Simulation summary

With DFT (r2SCAN), we obtain for CeNiGe2 (Cmcm) an incompressibility of 97 GPa.
In experiments on Ti3SiC2 (P63/mmc), the bulk modulus is 206 GPa (diamond-anvil cell XRD). With DFT (r2SCAN), we obtain for Ti3SiC2 (P63/mmc) an incompressibility of 194 GPa.
With DFT (r2SCAN), we obtain for Al2VO4 (R-3m) an incompressibility of 79 GPa.
With DFT (r2SCAN), we obtain for trigonal Al₆Cu₃Co (#156) an incompressibility of 127 GPa.